We ran HSE06 on AlRhO3 (R3c) and found that its computed band gap is 3.65 eV. We ran r2SCAN+rVV10 on Rb3Y2ScTe6 (C2/m) and found that its computed band gap is 1.43 eV. We ran HSE06 on ordered In0.875Al0.125Sb (F-43m) and found that its computed band gap is 0.49 eV. When BaAu4SnSb2 (P4/mmm) is calculated with HSE06, the computed band gap is 0.00 eV. In the lab, MnS2 (Pa-3) shows a band gap of 2.0 eV (approximate value quoted from Zhou et al.). We ran HSE06 on manganese disulfide (C2/m) and found that its computed band gap is 0.79 eV. We ran HSE06 on K3Tb3HfS8 (R-3m) (remark: 4f levels left out) and found that its computed band gap is 2.83 eV. When BaCaHf2O6 (Pmm2) is calculated with HSE06@PBE, the computed band gap is 5.41 eV. We ran r2SCAN+U on Cu2InCrO4 (P-3m1) and found that its computed band gap is 1.03 eV. We ran r2SCAN+rVV10 on RbTl2BrF2 (P21/m) and found that its computed band gap is 3.36 eV. We ran HSE06 on C15H14N4O6 (P-1) and found that its computed band gap is 2.19 eV. Experiment gives LaPd3 (Pm-3m) a band gap of 0 eV (a metal, no gap). We ran HSE06 on LaPd3 (P63/mmc) and found that its computed band gap is 0.00 eV. When Ca2Ga2O5 (Fmmm) is calculated with HSE06, the computed band gap is 4.14 eV. When Ni9O10 (P-1) is calculated with HSE06, the computed band gap is 1.84 eV. When SrZrSi2O7 (C2) (+2% biaxial strain in the (001) plane, other dimensions held) is calculated with HSE06, the computed band gap is 6.23 eV. We ran r²SCAN on Zr3PdPtAuZn3 (P-6) and found that its computed band gap is 0.00 eV. We ran r2SCAN+rVV10 on CsPdTe (C2/m) and found that its computed band gap is 0.00 eV.